r2SCAN predicts that YRhGaAl4 [P4/mmm] has a shortest Rh–Al bond length of 2.51 Å, a shortest Ga–Al bond length of 3.00 Å and a shortest Y–Al bond length of 3.00 Å.

HSE06 gives cubic Tl2O3 a calculated E_g^dir of 0.29 eV. As measured, Tl2O3 (Ia-3) has a band gap of 1.4 eV (degenerate n-type).

r2SCAN predicts that BaMgPdGa [R3m] has an average volume of barium atoms by Bader partitioning of 33.4 Å³, an average volume of magnesium atoms by Bader partitioning of 12.2 Å³, an average volume of palladium atoms by Bader partitioning of 35.4 Å³ and an average volume of gallium atoms by Bader partitioning of 25.8 Å³.

r2SCAN+D3(BJ) gives a S_{O} center (4-fold site) in perovskite LaScO3 (1 out of 24) a ΔE_sub of 3.87 eV.

r2SCAN predicts that HgIn2S4 [Fd-3m] has an atomic volume of 23.4 Å^3/atom. Experimentally, it has a volume of 22.57 Å³/atom (diffraction).

r2SCAN+rVV10 predicts that tetragonal Sr2SnSb2 [P4/mbm] has an electronic DOS at the Fermi energy of 0.51 per eV per atom.

r2SCAN, with a whole hole gives hexagonal NH4F [P6_3mc] a N K-edge XANES first-peak cross section (full core hole) of 4.495 Mb, a position of the first N K-edge XANES peak (full core hole) of 406.5 eV, a N K-edge energy at the first inflection point (full core hole) of 404.0 eV and a photon energy of the most intense N 1s NEXAFS resonance with a full core hole of 406.5 eV.

r2SCAN gives YRh4Zn3 [P4/mmm] a ρλ along the worst axis of 12.3 ×10⁻¹⁶ Ω m².